compound, space group, theory, remark, result, observed
InTeI, Pmn21, hybrid DFT (HSE06), -, theoretical least direct gap 2.31 eV, -
CsNaZrF₆, "F4̄3m, cubic", hybrid DFT (HSE06), -, theoretical least direct gap 9.20 eV, -
BaSnS3, Pnma, hybrid DFT (HSE06), -, theoretical least direct gap 1.94 eV, -
LuSc₂Te₂Br₅, "P1̄, triclinic", hybrid DFT (HSE06), -, theoretical least direct gap 1.29 eV, -
TlIn₂GaTe₄, "I222, orthorhombic", hybrid DFT (HSE06), -, theoretical least direct gap 0.71 eV, -
LuWSe₂Br₃, "P3, trigonal", hybrid DFT (HSE06), -, theoretical least direct gap 1.87 eV, -
K₃Zn(NO₃)Cl₄, "Pnma, orthorhombic", hybrid DFT (HSE06), -, theoretical least direct gap 5.48 eV, -
wurtzite-derived manganese germanium nitride, -, r²SCAN+rVV10, -, theoretical least direct gap 1.98 eV, -
BaMg₃TiN₄, "Cm, monoclinic", hybrid DFT (HSE06), -, theoretical least direct gap 3.63 eV, -
ScRu₂NbTe₂, "P4̄m2, tetragonal", hybrid DFT (HSE06), -, theoretical least direct gap 1.92 eV, -
lutetium oxyhydride (LuHO), "F4̄3m, cubic", hybrid DFT (HSE06), -, theoretical least direct gap 5.61 eV, -
CsHg₄Cl₅, "Immm, orthorhombic", hybrid DFT (HSE06), -, theoretical least direct gap 3.14 eV, -
LiHoO₂, "P2₁/c, monoclinic", hybrid DFT (HSE06), 4f levels left out, theoretical least direct gap 5.67 eV, -
copper(II) chromite (CuCr₂O₄), "I4₁/amd, tetragonal", DFT (r2SCAN), -, theoretical least direct gap 0.41 eV, -
NaOH·H₂O, "P2₁, monoclinic", HSE06+D3, -, theoretical least direct gap 6.23 eV; density 1.94 g/cm³; energy above competing phases 19 meV/atom, "NaOH(H2O) (Pbca): density = 1710 kg/m³, or 1.71 g/cm³"
Cu2BeGeTe4, I-4, hybrid DFT (HSE06), -, theoretical least direct gap 1.02 eV, -
LiCd₂AlS₄, "Pm, monoclinic", HSEsol, -, theoretical least direct gap 2.63 eV; density 3.61 g/cm³; energy above competing phases 56 meV/atom, -
neodymium orthoantimonate (NdSbO₄), "P2₁/c, monoclinic", DFT (r2SCAN), 4f levels left out, theoretical least direct gap 3.17 eV, -
CaLu2O4, Cmcm, hybrid DFT (HSE06), -, theoretical least direct gap 5.00 eV; density 8.01 g/cm³, "CaLu2O4 (CaFe2O4 type, Pnma): density = 8.09 g/cm³ (single crystal, X-ray diffraction)"
SnBr2, Pnma, hybrid DFT (HSE06), -, theoretical least direct gap 3.58 eV, "band gap = 3.4 eV (powder, 300 K, diffuse reflectance)"
RaB₂S₄, "C2/c, monoclinic", hybrid DFT (HSE06), -, theoretical least direct gap 3.86 eV, -
Lu2HfO5, Cm, hybrid DFT (HSE06), -, theoretical least direct gap 4.74 eV, -
MgPuO2(OH)4·2H2O, P-1, hybrid DFT (HSE06), -, theoretical least direct gap 3.34 eV; density 4.43 g/cm³, -
Bi₂OS₂, "P4/nmm, tetragonal", r²SCAN+rVV10, -, theoretical least direct gap 1.08 eV, "band gap = 0.99 eV (tetragonal layered, CeOBiS2 type, powder, diffuse reflectance)"